DFT results

C9H10AsNO4 in P-1; r2SCAN+rVV10; electron band mass 4.20 m₀
Fe2MnF6 in P4_2/mnm; r2SCAN+U; electron band mass 0.53 m₀
AlCsS2 in C2/c, uniaxial [010] strain of -0.75%; HLE17; electron band mass 0.40 m₀
NiTi4P6O24 in R-3; r2SCAN+U; electron band mass 23.00 m₀
S in C2/c, +3% shear deformation between [010] and [001]; TM; electron band mass 0.54 m₀
Al2Ga5Sb7 in I-4m2; LAK; electron band mass 0.06 m₀
baddeleyite-type TiO2, uniaxial [010] strain of +3%; GGA-PBEsol; electron band mass 1.42 m₀; vs expt.: unstrained TiO2 (anatase, I41/amd): electron mass = 1 m_e (single crystal)
TlSrO6Br in P312; GGA-PBEsol; electron band mass 0.47 m₀
AlBeAcO4 in I-4; r²SCAN; electron band mass 0.42 m₀
ReHg2Br8 in C2/m; r2SCAN+rVV10; electron band mass 18.00 m₀
PaCrSi2O8 in I-4m2; r2SCAN+U; electron band mass 8.00 m₀
BiPSe2I2 in Pm; r2SCAN+D3(BJ); electron band mass 0.28 m₀
ZrSi2GeO8 in Cm; LDA; electron band mass 0.59 m₀
ScInAs2O8 in I-4m2; r²SCAN; electron band mass 0.38 m₀
Sn2AcKSe4 in I4/mmm; TASK; electron band mass 0.15 m₀
Sc2TbLi3Se6 in C2/m; r²SCAN; electron band mass 0.58 m₀
UPb3Na2S6 in C2/m; r2SCAN+rVV10; electron band mass 10.00 m₀
Ho2SiI2 in R-3m; r2SCAN+rVV10; electron band mass 0.31 m₀
CrAsS4 in C2/m; r2SCAN+rVV10; electron band mass 1.20 m₀
Rb3ICl2 in P-3m1; r2SCAN+rVV10; electron band mass 0.41 m₀
Bi2S3 in P31c, (0001) in-plane biaxial strain of +1.6%; LDA; electron band mass 0.26 m₀; vs expt.: Bi2S3 (Pnma): electron mass = 0.76 m_e (polycrystal, 3.4e+19 carriers per cm³, 295 K)
C18H18N4NiO6 in P-1; r2SCAN+rVV10; electron band mass 7.00 m₀
ZnKP3O9 in R3; r²SCAN; electron band mass 0.54 m₀
CuCl2·2H2O in Pmna; r2SCAN+rVV10; electron band mass 36.00 m₀